Reported measurements

compound	unit cell volume (measured) [Å³]
CuZn (β', cP2, Pm-3m, 2 atoms per cell)	25.93
Co2Gd (C15 Cu2Mg type, Fd-3m, Z = 8)	377.9
Fe3Pd (Pm-3m, 4 atoms per cell, diffraction)	55.66
CuBr (zinc blende, F-43m, Z = 4)	183.3